DFT results

monoclinic germanium oxide [C2/m]; HSE; mean atomic volume 9.8 Å³/atom [experimental value: GeO2 (P42/mnm): volume = 9.20 Å³/atom (diffraction)]
triclinic Ge₂Sc₅ [P1̄]; r²SCAN; mean atomic volume 21.4 Å³/atom